Calculated properties

monoclinic Ca3AgAl3 (space group C2/m) by r2SCAN meta-GGA => V_zz(Ag) 4.89 ×10²¹ V/m², Ag-site field-gradient asymmetry parameter 0.09
rhombohedral CrMoF6(01-12) (space group R-3), terminated by F over 2 F by r2SCAN+U => calculated E_g,surf 1.14 eV
monoclinic Cu(NH3)5F2·NH3 (space group P21) by r2SCAN+rVV10 => G 8.1 GPa, Young modulus 22.0 GPa, Poisson's ratio ν 0.35, volumetric mass density 1.71 g/cc, bulk modulus B 24.7 GPa, universal anisotropy index A^U 2.0
rhombohedral Cs2RuTe3O12 (space group R-3m) by r2SCAN meta-GGA => mean combined spin moment of each Ru atom and the polarization it induces 2 μB
cubic Ba2CdAmO6 (space group Fm-3m) by r2SCAN meta-GGA => V_zz(O) 6.69 ×10²¹ V/m², O-site field-gradient asymmetry parameter 0.00, absolute value of the nuclear quadrupole coupling constant of oxygen 4.14 MHz, max. NQR freq. (O) 1.24 MHz
hexagonal Nb2Co12P7 (space group P-6) by r2SCAN meta-GGA => G 111 GPa, Young modulus 288 GPa, Poisson's ratio ν 0.30, volumetric mass density 7.85 g/cc, bulk modulus B 240 GPa, universal anisotropy index A^U 0.08
Ba2NbVS6 (space group C2/m) by r2SCAN meta-GGA => net magnetic moment μ 0.00 μ_B/atom
orthorhombic BaPdGe3 (space group Cmcm) by r2SCAN meta-GGA => volume-specific absorption cross-section σ_abs/V of a small sphere in H₂O (400–700 nm) 18 μm²/μm³, volume-specific absorption cross-section σ_abs/V of a small sphere in H₂O (700–1350 nm) 4.7 μm²/μm³
triclinic MoCoPd3P5 (space group P1) by r2SCAN+rVV10 => E_f -0.41 eV/atom
BiAsTe3 (space group Cm) by DFT-LDA => harmonic average of the effective mass of holes over crystal directions 0.182 m_0
cubic ordered W0.25Mo0.75 (space group Fm-3m), at 5 GPa by HSE06 hybrid DFT => volume per atom 15.3 Å³/atom
stibnite-type Bi2S3 by vdW-DF2 (remark: from a calculation that gave no moduli) => C11 24.0 GPa, C12 14.6 GPa, C13 14.7 GPa, C33 46.2 GPa, C44 22.0 GPa, C66 -3.4 GPa
hexagonal Y4ZnC2Bi (space group P-6m2) by r2SCAN meta-GGA => elastic constant C11 145 GPa, elastic constant C12 53.2 GPa, elastic constant C13 41.3 GPa, elastic constant C33 136 GPa, elastic constant C44 37.9 GPa
SrMg30ZnO32 (space group P4/mmm) by HSE06 hybrid DFT => calculated E_g^SOC 5.66 eV
chalcopyrite AuInTe2(101), slab: large by the study of adsorption in BEEF-vdW (on RPBE's structures) => σ_BEEF-vdW(ΔE_ads(H)) 0.10 eV, σ_BEEF-vdW(ΔE_ads(S)) 0.16 eV, BEEF-vdW ensemble uncertainty in the adsorption energy difference between H and S 0.15 eV
hexagonal Nb3VS6(0001) (space group P6322) by r2SCAN meta-GGA (remark: on (0001), N next to V, H to S) => DFT-r2SCAN reaction barrier for NH3 dissociation from the adsorbed molecular precursor 1.04 eV, r²SCAN co-adsorption energy of adjacent NH3 fragments -0.85 eV, r²SCAN transition state energy for dissociative chemisorption of NH3 -0.484 eV
orthorhombic Cs2Au2HfSe4 (space group C222), on the lattice of Cs2Ag2HfSe4 by DD-RSH-CAM => calculated direct gap E_g,dir 2.744 eV
Y2Pd2In3 (space group C2/m) by r2SCAN meta-GGA => Pd–In nearest-neighbor distance 2.73 Å, Y–Pd nearest-neighbor distance 2.99 Å
InAlN2 (space group Pna21) by HSE06 hybrid DFT => calculated electronic band gap 2.78 eV [experiment: Al0.5In0.5N (alloy, wurtzite, P63mc): optical gap = 2.56 eV (film, sputtered on sapphire, degenerate n-type 10^20-10^21 cm-3, Burstein-Moss shifted)]
CrB-type YGe (space group Cmcm), -1.6% biaxial strain in the (001) plane by PET-OMAD-S (machine-learned potential) => volume per atom 21.6 Å³/atom
orthorhombic SrLaMn2O6 (space group Imm2) by r2SCAN+U => lanthanum 5d occupation number per atom 1.1, occupied La 5d band center relative to the Fermi level -3.85 eV, lanthanum 4f occupation number per atom 0.2, occupied La 4f band center relative to the Fermi level -2.91 eV, manganese 3d occupation number per atom 4.8, occupied Mn 3d band center relative to the Fermi level -4.48 eV
thortveitite-type Ca2As2O7 by r2SCAN meta-GGA => G 38.8 GPa, Young modulus 102 GPa, Poisson's ratio ν 0.31, volumetric mass density 3.59 g/cc, bulk modulus B 87.3 GPa, universal anisotropy index A^U 1.5
orthorhombic Fe2CoRh6 (space group Fmmm) by r2SCAN meta-GGA => net magnetic moment μ 0.00 μ_B/atom
monoclinic Cs2ZnGe3S8 (space group P21/c) by BLYP => volume per atom 34.2 Å³/atom [experiment: volume = 27.55 Å³/atom (293 K, diffraction)]
HfFeC (space group P-62m) by r2SCAN meta-GGA => ε_2^inter(0.5 eV) 35, ε_2^inter(0.75 eV) 25, ε_2^inter(1 eV) 26, ε_2^inter(1.25 eV) 23, ε_2^inter(1.5 eV) 19, ε_2^inter(2 eV) 16
monoclinic CoMn3(PO4)4 (space group Pm) by r2SCAN+U => compression modulus 54 GPa
TiPt2Se5Te (space group P3m1) by DFT-LDA (remark: doubtful: it includes the strain energy of another functional's geometry) => E_f -0.52 eV/atom
cubic HfNbFe2 (space group Fm-3m) by r2SCAN meta-GGA => hafnium 5d occupation number per atom 3.1, occupied Hf 5d band center relative to the Fermi level -2.59 eV, niobium 4d occupation number per atom 4.3, occupied Nb 4d band center relative to the Fermi level -2.56 eV, iron 3d occupation number per atom 6.9, occupied Fe 3d band center relative to the Fermi level -2.02 eV
rhombohedral ordered HgSe0.4Te0.6 (space group R3m) by SCAN0 => calculated electronic band gap 0.00 eV
kesterite Ag2ZnGeS4 by r2SCANh => ε_inf 5.93, lowest zone-center optical phonon frequency 33 cm^-1, ω_max(Γ) with LO–TO splitting 406 cm^-1
cubic In2Ge2O7 by derived from AMSET without the carriers' screening of phonons (r2SCAN's bands fitted to HSE06's, with spin-orbit coupling), and from the phonons' Boltzmann equation (r2SCAN) => ZT_max (n-type, T = 900 K, κ_ph scaled from 300 K) 0.138
orthorhombic La2Rh2Ir3B4 (space group Fmmm) by r2SCAN meta-GGA => lanthanum 5d occupation number per atom 2.0, occupied La 5d band center relative to the Fermi level -3.56 eV, lanthanum 4f occupation number per atom 0.2, occupied La 4f band center relative to the Fermi level -2.60 eV, rhodium 4d occupation number per atom 8.1, occupied Rh 4d band center relative to the Fermi level -4.12 eV